Computed values

amorphous 63.2SiO₂-17Y₂O₃-19.9CaO (mol%) by r2SCAN+rVV10 (remark: a learned potential made the glass) -> ρ 3.346 g cm⁻³, Young's modulus of elasticity 74.688 GPa, mean number of nearest neighbours around a cation 5.027, average bond length d_avg 2.033 Å, formation energy -3.315 eV per atom
orthorhombic Ta₄GaC₂ [Cmcm] by r2SCAN -> C 2p orbital occupancy per atom 3.3, occupied C 2p band center relative to the Fermi level -4.90 eV
tetragonal Be₂ZnHgS₄ [P4̄2m], (001) in-plane biaxial strain of -1% by r2SCAN -> static relative permittivity 10.1
trigonal Ca₂GdO₃ [P3̄m1] by r2SCAN+rVV10 (remark: without scattering by electrons or spins; metallic, and in good metals electrons carry most of the heat; the lattice part leaves out scattering by electrons, so may be too high) -> phononic thermal conductivity κph parallel to the crystallographic a axis at room temperature from the BTE at the r2SCAN level 14.52 W m⁻¹ K⁻¹, component of the lattice thermal conductivity tensor along b at room temperature (DFT-r2SCAN, BTE) 14.52 W m⁻¹ K⁻¹, lattice thermal conductivity along [001] at room temperature obtained by solving the BTE with r2SCAN force constants 8.42 W m⁻¹ K⁻¹, direction-averaged phonon thermal conductivity of the isotopically pure crystal at room temperature from the Boltzmann transport equation with r2SCAN 12.82 W m⁻¹ K⁻¹, phonon thermal conductivity κph in the direction where it is highest, from the Boltzmann equation with r2SCAN at room temperature 14.52 W m⁻¹ K⁻¹
orthorhombic FeB [Cmcm] by r2SCAN -> mean linear thermal expansivity at 1000 K 9.6 ×10⁻⁶ K⁻¹, mean linear thermal expansivity at 1300 K 9.8 ×10⁻⁶ K⁻¹
tetragonal Li₂CeYF₈ [I4̄] by r2SCAN+U -> heat of formation -4.04 eV per atom
ML ZrS₂/Ag(100) by r2SCAN+rVV10 with HSE06 band edges (remark: this method failed a lab check: a barrier's change between two contacts, against spectra) -> n-type Schottky barrier height 0.304 eV, p-type Schottky barrier height 1.682 eV
tetragonal GaCrTeO₆ [P4₂nm] by r2SCAN+U -> electron effective mass m* 0.43 mₑ
CaAgSi [P-6m2] by r2SCAN -> intensity reflection coefficient at 450 nm 52 %, intensity reflection coefficient at 550 nm 55 %, intensity reflection coefficient at 633 nm 49 %, intensity reflection coefficient at 650 nm 48 %
CsCl-type SnTe by r2SCAN+rVV10 (remark: metallic, and in good metals electrons carry most of the heat) -> Pugh's ductility index (B/G) 7.60, longitudinal wave speed cL 2.74 km s⁻¹, S-wave velocity VS 0.92 km s⁻¹, average speed of sound 1.04 km s⁻¹, θ_Debye 102 K, theoretical minimum κL 0.27 W m⁻¹ K⁻¹ [experiment: SnTe (Fm-3m): longitudinal speed of sound = 3005 m/s, or 3.005 km/s, transverse speed of sound = 1.838 km/s, mean speed of sound = 2.066 km/s (polycrystal, 295 K, ultrasonic pulse-echo), Debye temperature = 130 K (calorimetric, specific heat)]
tetragonal RbCaFe₄As₄ [P4/mmm] by r2SCAN -> magnetic moment 0.00 μ_B/atom
monoclinic AgAuCl₄ [C2/m] by evGW0@r2SCAN -> calculated smallest direct gap 3.361 eV
monoclinic La₂In₃Al₂ [C2/m] by r2SCAN -> La 5d orbital occupancy per atom 2.2, occupied La 5d band center relative to the Fermi level -1.84 eV, La 4f orbital occupancy per atom 0.1, occupied La 4f band center relative to the Fermi level -1.28 eV, In 5s orbital occupancy per atom 1.1, occupied In 5s band center relative to the Fermi level -5.66 eV
orthorhombic InGa₄S₇ [Pmn2₁] by HSE06 -> highest In on-site moment magnitude within atom-centered spheres 0.22 μB
monoclinic Li₂SnSe₃ [Cc], Al_Sn center, at the chemical potential limit most favorable to the defect by r2SCAN+rVV10 with HSE06 band edges -> formation energy at the VBM for charge state +1 0.75 eV, formation energy at the VBM for charge state 0 0.87 eV, formation energy at the VBM for charge state -1 1.68 eV
orthorhombic Cu₂HgSiTe₂Se₂ [Fmm2] by r2SCAN+rVV10 -> Pugh's ductility index (B/G) 2.65, longitudinal wave speed cL 3.78 km s⁻¹, S-wave velocity VS 1.90 km s⁻¹, average speed of sound 2.13 km s⁻¹, θ_Debye 217 K, theoretical minimum κL 0.49 W m⁻¹ K⁻¹
CuBO2 [I-42d] by r2SCAN (remark: signs depend on the cell's orientation) -> lattice contribution to the linear electro-optic coefficient r63 3.93 pm/V, lattice contribution to the linear electro-optic coefficient r41 0.77 pm/V
β-PbO [Pbcm] by HSE06+D3 -> volume per atom 20.1 Å³/atom [experiment: volume = 19.30 Å³/atom (diffraction)]
Ti2N2F [I4/mmm] by r2SCAN -> magnetic moment 0.00 μ_B/atom
Zr4GaSi [P4/mcc] by r2SCAN -> average QTAIM atomic volume of Zr 18.8 Å³, average QTAIM atomic volume of Ga 22.0 Å³, average QTAIM atomic volume of Si 22.1 Å³
tetragonal Rb₂NiO₂ [I4/mmm] by r2SCANh -> largest local moment 1.36 μB, μ_0M_s 0.00 T, lowest energy among non-FM spin configurations, referenced to FM -4 meV per magnetic atom
trigonal CuTe₂ [P3̄m1] by r2SCAN+rVV10 -> mean Bader charge on copper atoms 0.19 e, mean Bader charge on tellurium atoms -0.09 e
hexagonal AlTe [P6₃/mmc] by HSE06+SOC -> intrinsic σ/τ at 900 K 0.0021 ×10¹⁸ per Ω m s
triclinic Zr₂WSe₇ [P1] by r2SCAN+rVV10 -> calculated band gap 0.08 eV
triclinic CH₈N₄O₄S [P1̄], under an applied pressure of 1.5 GPa by optB88-vdW (remark: doubtful) -> harmonic mean of the directional hole effective masses 8.663 mₑ
monoclinic Ga₂O₃, Be_Ga-Fe_Ga pair by HSE06 (remark: shallow levels aren't counted) -> most positive stable net charge 1 e, lowest stable charge state -2 e
monoclinic SrY₂ZnO₅ [P2₁/c] by r2SCAN -> heat of formation -3.15 eV per atom
tetragonal Cd₄SSeTe₂ [I4̄2m] by HSE06 -> threshold energy for strong absorption (10 per micrometer) 2.703 eV, reflectivity R(λ = 589 nm) 23.47 %, index of refraction n for 589 nm light 2.838, extinction coefficient κ (λ = 589 nm) 0.319, index of refraction n for 193 nm light 2.026, extinction coefficient κ (λ = 193 nm) 2.244
rhombohedral CaLa₂Ru [R3̄m] by PBEsol -> heat of formation -0.09 eV per atom
tetragonal CuCd₂AlTe₄ [I4̄2m], V_Te center by the study of a defect (r2SCAN+rVV10, against HSE06's band edges) -> defect formation energy at mid-gap under the most favorable growth conditions 2.49 eV
trigonal Cd₃MgS₂Se₂ [P3m1] by PBEsol -> electron effective mass m* 0.12 mₑ
Co2Pt4Ni3 [C2/m], (100) surface, 12.2 Å film by r2SCAN -> density of states within about 0.2 eV of the Fermi energy 0.743 states/eV per atom, spin polarization ratio near the Fermi energy -58.63 %, maximum local spin moment 2.266 μB